First-principles data

1. Zn2SnO4(001) (Imma) [spinel (100)]/CaPtO3(011) (Cmcm): r2SCAN+rVV10 with HSE06 band edges valence offset (film less substrate) -0.67 eV, conduction offset (film less substrate) -0.96 eV
2. Ra3MnNb2O9 (space group P-3m1): r2SCAN+U net moment 0.0 μB per atom
3. NbNi2 (space group Cmcm): DFT (PBEsol) volume 13 Å³ per atom
4. Cd3LaZr2 (space group P4/mmm): SevenNet-l3i5 (machine-learned potential) (remark: doubtful: it relaxed to a cell whose proportions differ from the given one's by over 8%) elastic constant C44 40.77 GPa, Poisson's ratio (Hill average) 0.349, longitudinal speed of sound in a polycrystal 3.619 km/s, transverse speed of sound in a polycrystal 1.744 km/s, elastic Debye temperature 202.4 K
5. PbGe(PO4)2 (space group C2/c), valence-band holes: HSE06+SOC Seebeck coefficient at 300 K (doping 1e+18 per cm³) 646 μV/K, Seebeck coefficient at 300 K (doping 1e+19 per cm³) 449 μV/K, Seebeck coefficient at 300 K (doping 1e+20 per cm³) 261 μV/K, Seebeck coefficient at 300 K (doping 1e+21 per cm³) 115 μV/K
6. AgAu2Bi (space group P4/mmm): r2SCAN meta-GGA field gradient Vzz (Ag) -3.06 ×10²¹ V/m², field gradient's asymmetry (Ag) 0.00, field gradient Vzz (Bi) 12.7 ×10²¹ V/m², field gradient's asymmetry (Bi) 0.00, quadrupole coupling size (Bi) 130 MHz, highest NQR line (Bi) 21.6 MHz
7. FePt5Ag2 (space group I4/mmm): r2SCAN meta-GGA states at the Fermi level 0.48 per eV per atom
8. RbNaGe2O5 (space group P2_1/c): r2SCAN meta-GGA depth of the self-trapped hole's level 2.25 eV, hole self-trapping energy 1.00 eV
9. NaBaAlF6 (space group Pna2_1): r2SCAN meta-GGA electron mass (along a) 0.52 m_e, electron mass (along b) 0.56 m_e, electron mass (along c) 0.60 m_e
10. ordered Hf0.5Zr4.5In (space group P4/mmm): r2SCAN meta-GGA resistivity times mean free path along worst axis 28.7 ×10⁻¹⁶ Ω m²
11. RbAg7Br12 (space group Im-3): r2SCAN+rVV10 plasma frequency 1.88 eV, rms Fermi velocity 2.08 ×10⁵ m/s, resistivity times mean free path 31.4 ×10⁻¹⁶ Ω m², spin polarisation of current -23 %
12. K2SiH6 (space group Fm-3m): RPA@r2SCAN energy of formation -0.2 eV per atom
13. MgV2O6 (space group C2/m): HSE06+BSE binding energy of the lowest direct exciton 1.751 eV, energy of the lowest bright exciton 2.551 eV
14. Rb2AgF3 (space group C2/c): r2SCAN shifted to the HSE06 gap refractive index at 589 nm (along b) 1.52, refractive index at 589 nm (nearly perpendicular to the bc plane) 1.52, refractive index at 589 nm (at 9° from c) 1.55
15. HfV2Ga4(100) surface (space group I4/mmm), terminated by 2 Ga over HfV2: r2SCAN meta-GGA work function 4.5 eV
16. Ca2ZnMoO6 (space group P2_1/c), valence-band holes: r2SCAN+SOC Seebeck coefficient at 900 K (doping 1e+18 per cm³) 873 μV/K, Seebeck coefficient at 900 K (doping 1e+19 per cm³) 674 μV/K, Seebeck coefficient at 900 K (doping 1e+20 per cm³) 476 μV/K, Seebeck coefficient at 900 K (doping 1e+21 per cm³) 277 μV/K
17. Al13TiO7N9 (space group Pm): r2SCAN meta-GGA bulk modulus 170 GPa
18. ordered Zn0.5Cd0.5Se0.5Te0.5 (space group R3m): HSE06 hybrid DFT calculated band gap 0.8 eV
19. Hf3TiPt2N (space group Immm): r2SCAN meta-GGA permittivity at 633 nm (ε1) 2.0, permittivity at 633 nm (ε2) 20
20. La5CrPb3 (space group P-62m): r2SCAN meta-GGA states at the Fermi level per eV per atom of its element (La 5d) 1.01, states at the Fermi level per eV per atom of its element (La 4f) 0.068, states at the Fermi level per eV per atom of its element (Cr 3d) 0.15, states at the Fermi level per eV per atom of its element (Pb 6s) 0.015, states at the Fermi level per eV per atom of its element (Pb 6p) 0.18
21. MgZnAl (space group P-62m): r2SCAN meta-GGA interband ε2 (0.5 eV) 116, interband ε2 (0.75 eV) 60, interband ε2 (1 eV) 57, interband ε2 (1.25 eV) 41, interband ε2 (1.5 eV) 34, interband ε2 (2 eV) 26
22. YRh4Ge6 (space group I-42m): r2SCAN meta-GGA plasma energy 3.0 eV, root mean square Fermi speed 0.44 ×10⁶ m/s, coupling weighted logarithmic mean phonon energy 12 meV, coupling weighted root mean square phonon energy 16 meV, lambda times mean square phonon energy 140 meV², phonon energy below which half of lambda lies 13 meV
23. KMnF3 (space group I4/mcm), +3% uniaxial strain along [001], other dimensions held: PBEsol+U (remark: not the ground state) largest spin moment on one atom 4.682 μB [experiment: KMnF3 (Pnma): ordered moment 4.8 μB (for Mn, give or take 0.2, at 10 K, by neutron diffraction, on a powder)]
24. Pb3SnSe2Te2(010) surface (space group Cm), film 8.8 angstroms in thickness: r2SCAN meta-GGA surface electron affinity 3.6 eV
25. LaRuZn (space group P-62m): DFT (PBEsol) volume 19 Å³ per atom
26. Pb2MnZnO2SeS (space group P3m1): PBEsol+DMFT largest lasting moment of a d shell in the paramagnet 4.784 μB, largest instantaneous moment of a d shell 4.807 μB
27. BaCaTa2O7 (space group Immm): r2SCAN meta-GGA (remark: without LO-TO splitting) top optical phonon 862 cm⁻¹
28. RuFeP4 (space group P2/m), (001) in-plane biaxial strain of +2%: DFT (PBEsol) volume 14 Å³ per atom
29. MnHfO4 (space group P2/c): r2SCAN+U sizes of spin moments (with spin-orbit coupling, Mn) 2.53 μB
30. Cs2WO2S2 (space group C2/c): PET-OMat-S (machine-learned potential) volume 32 Å³ per atom
31. Ca3HfSi2O9 (space group P2_1/c): r2SCAN meta-GGA elastic constant (C46) -0.4 GPa
32. amorphous B60H40 at 1.435 g/cm³: r2SCAN+rVV10 (remark: a learned potential made the glass) Cahill-Pohl minimum thermal conductivity at 300 K 1.6 W/(m K), Cahill-Pohl minimum thermal conductivity at high temperature 2.2 W/(m K), longitudinal speed of sound 7.33 km/s, transverse speed of sound 4.20 km/s